Simulation summary

VFeCoNi (space group Pmmm) was studied in r²SCAN, where its net magnetization equals 0.47 μB/atom.

Within r²SCAN, YScIn2 (space group Cmmm) is found to have a net magnetization of 0.00 μB/atom.

Within HSE, SmInO3 (space group Pnma) (remark: 4f moments left out) is found to have a net magnetization of 0.00 μB/atom.

RbCuICl6 (space group C2) was studied in r2SCAN+rVV10, where its net magnetization equals 0.00 μB/atom.

Within r²SCAN, RuTaO4 (space group C2/m) (remark: the magnetic order is undecided) is found to have a net magnetization of 0.00 μB/atom.

Within r2SCAN+U, RbKCuF4 (space group Cmcm) is found to have a net magnetization of 0.00 μB/atom.

Within r2SCAN+rVV10, GaZrSe (space group P4/nmm) is found to have a net magnetization of 0.00 μB/atom.

Within r2SCAN+rVV10, C20H30F6FeP (space group C2/m) is found to have a net magnetization of 0.02 μB/atom.

Within r²SCAN, In2Ga2Hf5O16 (space group C2/m) is found to have a net magnetization of 0.00 μB/atom.

Zr5CN4 (space group C2/m) was studied in r²SCAN, where its net magnetization equals 0.00 μB/atom.

Within HSE, Ca3Mn2Si3O12 (space group C2/c) is found to have a net magnetization of 0.10 μB/atom.

Mo3ReSi8 (space group Pmn21) was studied in r²SCAN, where its net magnetization equals 0.00 μB/atom.

Rb2CuVO4 (space group P21/m) was studied in r²SCAN, where its net magnetization equals 0.00 μB/atom.

CdGaBO4 (space group I-4) was studied in r²SCAN, where its net magnetization equals 0.00 μB/atom.

Zr2Mn6B (space group Fm-3m) (parallel magnetic moments) was studied in r²SCAN, where its net magnetization equals 1.66 μB/atom.

Within r²SCAN, Ca5In2As (space group I4/mcm) is found to have a net magnetization of 0.00 μB/atom.

HfVO4 (space group C2/m) ((001) in-plane biaxial strain of +2.4%) was studied in MS2, where its net magnetization equals 0.17 μB/atom.

ScCrZn4 (space group F-43m) was studied in r²SCAN, where its net magnetization equals 0.50 μB/atom.

Within vdW-DF-cx, TiNb3S4Se4 (space group P3m1) (at a pressure of 6 GPa) is found to have a net magnetization of 0.00 μB/atom.

Within vdW-DF3-opt2, Heusler Ni2VGa is found to have a net magnetization of 0.00 μB/atom.

Rb2Np3O8(TeO3)2 (space group P-1) was studied in r2SCAN+U, where its net magnetization equals 0.00 μB/atom.

Sr2ZnAl (space group P21/m) was studied in r²SCAN, where its net magnetization equals 0.10 μB/atom.

Within r²SCAN, Ti2Zn2Sn (space group Cmmm) is found to have a net magnetization of 0.00 μB/atom.

BaCu2(AsO4)2 (space group P-1) was studied in r2SCAN+U, where its net magnetization equals 0.00 μB/atom.

Ba2Ag3Ga (space group Imm2) was studied in r²SCAN, where its net magnetization equals 0.09 μB/atom.

Nb3W(PO4)6 (space group R3) was studied in r2SCAN+U, where its net magnetization equals 0.09 μB/atom.

FGT (Fe3GeTe2) (space group P63/mmc) was studied in r2SCAN+rVV10, where its net magnetization equals 1.16 μB/atom. When Fe3GeTe2 (P63/mmc) is measured, the saturation moment per atom is 0.7391 μB (2 K, vibrating-sample magnetometry).

AuPb2Sn (space group I-42m) was studied in r2SCAN+rVV10, where its net magnetization equals 0.00 μB/atom.

K2HfWO6 (space group Fm-3m) was studied in r2SCAN+rVV10, where its net magnetization equals 0.00 μB/atom.

W5Fe (space group P4/mmm) was studied in HSE, where its net magnetization equals 0.43 μB/atom.

Bi3O2S3 (space group I4/mmm) was studied in r2SCAN+rVV10, where its net magnetization equals 0.00 μB/atom.

NaSrZnF6 (space group P312) was studied in r²SCAN, where its net magnetization equals 0.11 μB/atom.